cubic In3GaP4 (indium gallium phosphide) (P-43m) by r2SCAN => volume per atom 24.3 Å^3/atom
hexagonal Mn-Al compound MnAl5 (P-62m) by PBEsol => volume per atom 14.1 Å^3/atom
orthorhombic Pd-Zn-In compound PdZnIn (Cmcm) by r2SCAN+rVV10 => volume per atom 17.0 Å^3/atom
monoclinic Sc6Mn3AlGa2C3 (C2/m) by r2SCAN => volume per atom 15.2 Å^3/atom
monoclinic PS (C2/c) by HSE06+D3 => volume per atom 24.8 Å^3/atom [experimental value: volume = 23.57 Å³/atom (diffraction)]
monoclinic YScSi2O4N2 (C2/c) by r2SCAN => volume per atom 11.3 Å^3/atom
orthorhombic Ta-Cu-Ni compound Ta4CuNi2 (Cmmm) by EAM (force field) => volume per atom 14.9 Å^3/atom
orthorhombic CuMg14ZnO16 (copper magnesium zinc oxide) (Pmmm) by r2SCAN+U => volume per atom 9.3 Å^3/atom
rhombohedral Cu6Te3Se (R3) by MACE-MPA-0 (machine-learned potential) => volume per atom 19.7 Å^3/atom
trigonal Ni5Ga2Te4 (nickel gallium telluride) (P-3m1) by r2SCAN+rVV10 => volume per atom 17.6 Å^3/atom
orthorhombic GaPO4 (Cmcm) by r2SCAN => volume per atom 11.0 Å^3/atom [experimental value: GaPO4 (P3121): volume = 12.74 Å³/atom (293 K, diffraction)]
Hf2Cu2GeSiAs2 (P-4m2) by PET-OMat-S (machine-learned potential) => volume per atom 16.3 Å^3/atom
tetragonal YMn2Ga2C (yttrium manganese gallium carbide) (P4/mmm) by r2SCAN => volume per atom 15.1 Å^3/atom
monoclinic BiBr3 (bismuth bromide) (C2/m) by r2SCAN+rVV10 => volume per atom 35.3 Å^3/atom [experimental value: volume = 36.37 Å³/atom (diffraction)]
MoNi6Al (P4/mmm) by r2SCAN => volume per atom 11.3 Å^3/atom
monoclinic SnGe5Se12 (C2), -1% strain applied along the [100] axis by PBEsol => volume per atom 29.4 Å^3/atom